HSE12s run on VPt (space group P4/mmm), +4.5% biaxial strain in the (100) plane finished: cell volume per atom = 15 Å³/atom [measured: unstrained VPt (P4/mmm): volume 14.08 Å³/atom (diffraction)]
DFT (PBEsol) run on Rb₂Cd₂F₄BrCl (space group I4mm) finished: cell volume per atom = 23 Å³/atom
r2SCAN meta-GGA run on Ca2InSbO6 (space group C2/m) finished: cell volume per atom = 13 Å³/atom
r2SCAN meta-GGA run on Pt₆NiZn₂ (space group Fmmm) finished: cell volume per atom = 14 Å³/atom
DFT (PBEsol) run on NbVC2 (space group Pmmn), 4 + 4 superlattice finished: cell volume per atom = 10 Å³/atom
r2SCAN meta-GGA run on K3ClF6 (space group P21/c) finished: cell volume per atom = 19 Å³/atom
DFT (PBEsol) run on Rh2AlIn (space group P-3m1), 3 + 3 superlattice finished: cell volume per atom = 15 Å³/atom
r2SCAN+SOC run on CaNiAsN (space group P4/nmm) finished: cell volume per atom = 15 Å³/atom
DFT-LDA run on RbCdCl₂Br (space group P4/mmm) finished: cell volume per atom = 28 Å³/atom
DFT (PBEsol) run on Nb₈Ru (space group I4/mmm), uniaxial strain ε = +0.5% along [100] finished: cell volume per atom = 17 Å³/atom
WC run on BaTeBr₆ (space group C2/m) finished: cell volume per atom = 33 Å³/atom
r2SCAN meta-GGA run on Cu₆ZnSn (space group R-3m) finished: cell volume per atom = 13 Å³/atom
r2SCAN meta-GGA run on Mg₇Ag₂Zn₂ (space group Imm2) finished: cell volume per atom = 20 Å³/atom
r2SCAN+rVV10 run on CrSbSe4 (space group C2/m) finished: cell volume per atom = 24 Å³/atom
r2SCAN meta-GGA run on Y2Au3Zn (space group Fmmm) finished: cell volume per atom = 21 Å³/atom
r2SCAN meta-GGA run on YTi₂Mn₃ (space group P4/mmm) (remark: doubtful) finished: cell volume per atom = 18 Å³/atom
r2SCAN+D3(BJ) run on ordered Mg₀.₆Zn₀.₄Te (space group I-4m2) finished: cell volume per atom = 31 Å³/atom
r2SCAN meta-GGA run on Zr4Ir7Si6 (space group Im-3m) finished: cell volume per atom = 15 Å³/atom
HISS run on Pd₇Cd (space group Fm-3m), uniaxial strain ε = +1.2% along [110] finished: cell volume per atom = 15 Å³/atom
r2SCAN meta-GGA run on Mg3Ir2P2 (space group Cmcm) finished: cell volume per atom = 16 Å³/atom
SevenNet-l3i5 (machine-learned potential) run on KAg2YCl6 (space group R-3) finished: cell volume per atom = 31 Å³/atom
GFN1-xTB (tight binding) run on TaNb₂MoS₈ (space group Pmm2), under 1 GPa (remark: doubtful: this method may have relaxed the cell to another structure than the given one) finished: cell volume per atom = 16 Å³/atom
PET-MAD-S 1.6 (machine-learned potential) run on LaNbP₂ (space group R-3m) finished: cell volume per atom = 21 Å³/atom
HSEsol run on ZrHf3C4 (space group Pmmm) finished: cell volume per atom = 12 Å³/atom
r2SCAN+U run on Pb₂Mo₂O(P₂O₇)₂ (space group P-1) finished: cell volume per atom = 16 Å³/atom
r2SCAN meta-GGA run on ScHfN₂ (space group I4₁/amd) finished: cell volume per atom = 11 Å³/atom
PET-OMAD-S (machine-learned potential) run on WRh₅ (space group P-62m) finished: cell volume per atom = 14 Å³/atom
r2SCAN meta-GGA run on K2HfTe3O12 (space group R-3m) finished: cell volume per atom = 15 Å³/atom
r2SCAN+rVV10 run on C₈H₁₂Br₄ (space group P2₁/c) finished: cell volume per atom = 12 Å³/atom [measured: volume 12.15 Å³/atom (143 K, diffraction)]
PET-OMAD-S (machine-learned potential) run on TiTa₂Ru₃ (space group P4/mmm) finished: cell volume per atom = 15 Å³/atom
optB86b-vdW run on Zn2ScAlSeS4 (space group R3m) finished: cell volume per atom = 21 Å³/atom
r2SCAN meta-GGA run on CuMnTiS₄ (space group Imma) finished: cell volume per atom = 18 Å³/atom